Computed values

Calculations on Rb2O2 in Immm with r²SCAN yield a bulk modulus of 30 GPa.
Calculations on tetragonal HfRu<sub>2</sub>PtIn<sub>2</sub> in P4/mmm, no. 123 with r²SCAN yield a bulk modulus of 187 GPa.
Calculations on InGa4P2As3 in I-4m2 with r²SCAN yield a bulk modulus of 74 GPa.
Calculations on Rb2NpO4 in I4/mmm with r²SCAN+rVV10 yield a bulk modulus of 64 GPa.
With r²SCAN, we obtain for orthorhombic PtZn<sub>2</sub> in Cmcm, no. 63 a bulk modulus of 165 GPa.
Calculations on tetragonal Zr<sub>4</sub>Si<sub>3</sub>Sb<sub>5</sub> in P-4m2, no. 115 with r²SCAN yield a bulk modulus of 106 GPa.
Calculations on trigonal Ag<sub>2</sub>Sc<sub>2</sub>ZrS<sub>6</sub> in P-31m, no. 162 with r²SCAN yield a bulk modulus of 66 GPa.
Calculations on orthorhombic BaTe<sub>2</sub>O<sub>6</sub> in Cmcm, no. 63 with r²SCAN+rVV10 yield a bulk modulus of 93 GPa. In the lab, it shows a bulk modulus of 88 GPa (synchrotron X-ray diffraction in a diamond-anvil cell).
With r²SCAN+rVV10, we obtain for monoclinic Ba<sub>2</sub>ZnSbN in P2<sub>1</sub>/m, no. 11 a bulk modulus of 45 GPa.
With r²SCAN, we obtain for cubic FeRh<sub>3</sub>Al<sub>4</sub> in Im-3m, no. 229 a bulk modulus of 197 GPa.
Calculations on Y2Zr2O5Se2 in I4/mmm with r²SCAN yield a bulk modulus of 122 GPa.
With r²SCAN+rVV10, we obtain for tetragonal Tl<sub>2</sub>AgCuSe<sub>4</sub> in I-4, no. 82 a bulk modulus of 54 GPa.
Calculations on tetragonal ordered ZnSe<sub>0.4</sub>Te<sub>0.6</sub> in I-4m2, no. 119 with GGA-PBEsol yield a bulk modulus of 55 GPa.
With r²SCAN+rVV10, we obtain for monoclinic C<sub>10</sub>H<sub>6</sub>Br<sub>6</sub>HgN<sub>2</sub> in C2/m, no. 12 a bulk modulus of 14 GPa.
With r²SCAN, we obtain for tetragonal VIr in P4/mmm, no. 123 (on the lattice of VCu) a bulk modulus of 463 GPa.
Calculations on EuZrS3 in Pnma with r²SCAN yield a bulk modulus of 59 GPa.
Calculations on orthorhombic NiPd<sub>6</sub>Zn<sub>2</sub> in Fmmm, no. 69 with r²SCAN yield a bulk modulus of 169 GPa.
With r²SCAN, we obtain for orthorhombic Mn<sub>3</sub>Fe<sub>3</sub>Ga<sub>2</sub> in Pmmm, no. 47 a bulk modulus of 121 GPa.
With r²SCAN, we obtain for Sr3Mg4Ga4 in Immm a bulk modulus of 39 GPa.
Calculations on tetragonal ScCo<sub>4</sub>Sn<sub>6</sub> in I-42m, no. 121 with r²SCAN yield a bulk modulus of 114 GPa.
Calculations on tetragonal ordered KBr<sub>0.8</sub>Cl<sub>0.2</sub> in I4/m, no. 87 with r²SCAN+rVV10 yield a bulk modulus of 18 GPa.
With r²SCAN, we obtain for filled skutterudite SrRu<sub>4</sub>Sb<sub>12</sub> a bulk modulus of 101 GPa.
With GGA-PBEsol, we obtain for SrAg2Zn in R-3m a bulk modulus of 46 GPa.
With r²SCAN, we obtain for trigonal Ag<sub>2</sub>Au<sub>7</sub> in P-31m, no. 162 a bulk modulus of 143 GPa.